Computed values

Calculations on C54 titanium disilicide with r2SCAN yield an average linear thermal expansion coefficient at 300 K of 9.6 ×10⁻⁶ K⁻¹, a mean coefficient of linear thermal expansion from 300 to 1000 K of 10.7 ×10⁻⁶ K⁻¹, an α_L (full QHA, 300 K) of 10.0 ×10⁻⁶ K⁻¹, an electronic thermal expansion coefficient α_el of 0.1 ×10⁻⁶ K⁻¹, a Gruneisen constant at 300 K of 1.61 and a rate of pressure rise with temperature at constant volume at 300 K of 4.1 MPa/K. In the lab, it shows a linear thermal expansion coefficient of 10.7 10⁻⁶/K (orthorhombic, 273 to 1273 K).

With r2SCAN, we obtain for orthorhombic IrGe (space group Pnma, No. 62) an average linear thermal expansion coefficient at 300 K of 8.5 ×10⁻⁶ K⁻¹, a mean coefficient of linear thermal expansion from 300 to 1000 K of 8.9 ×10⁻⁶ K⁻¹, an α_L (full QHA, 300 K) of 9.0 ×10⁻⁶ K⁻¹, a Gruneisen constant at 300 K of 1.76, a rate of pressure rise with temperature at constant volume at 300 K of 4.5 MPa/K and a ZPE-induced relative change in equilibrium volume of 0.32 % of volume.

Calculations on tetragonal ditantalum silicide (space group I4/mcm, No. 140) with r2SCAN yield an average linear thermal expansion coefficient at 300 K of 5.5 ×10⁻⁶ K⁻¹, a mean coefficient of linear thermal expansion from 300 to 1000 K of 6.0 ×10⁻⁶ K⁻¹, an α_L (full QHA, 300 K) of 5.7 ×10⁻⁶ K⁻¹, a Gruneisen constant at 300 K of 1.60, a rate of pressure rise with temperature at constant volume at 300 K of 3.8 MPa/K and a ZPE-induced relative change in equilibrium volume of 0.28 % of volume.

Calculations on NaCl-type tin telluride with r2SCAN+rVV10 yield an average linear thermal expansion coefficient at 300 K of 25.0 ×10⁻⁶ K⁻¹, an α_L (full QHA, 300 K) of 33.0 ×10⁻⁶ K⁻¹, an electronic thermal expansion coefficient α_el of -0.1 ×10⁻⁶ K⁻¹, a Gruneisen constant at 300 K of 2.63, a rate of pressure rise with temperature at constant volume at 300 K of 3.4 MPa/K and a ZPE-induced relative change in equilibrium volume of 0.39 % of volume. In experiments on it, the linear thermal expansion coefficient is 18.6 10⁻⁶/K (313 to 673 K, high-temperature X-ray diffraction).

Calculations on monoclinic barium orthotitanate (space group P2_1/c, No. 14) with r2SCAN yield an average linear thermal expansion coefficient at 300 K of 11.4 ×10⁻⁶ K⁻¹, an α_L (full QHA, 300 K) of 12.5 ×10⁻⁶ K⁻¹, a Gruneisen constant at 300 K of 1.22, a rate of pressure rise with temperature at constant volume at 300 K of 2.3 MPa/K, a ZPE-induced relative change in equilibrium volume of 0.55 % of volume and an average atomic volume at 300 K of 18.00 Å³/atom. In experiments on it, the volume is 17.65 Å³/atom (diffraction).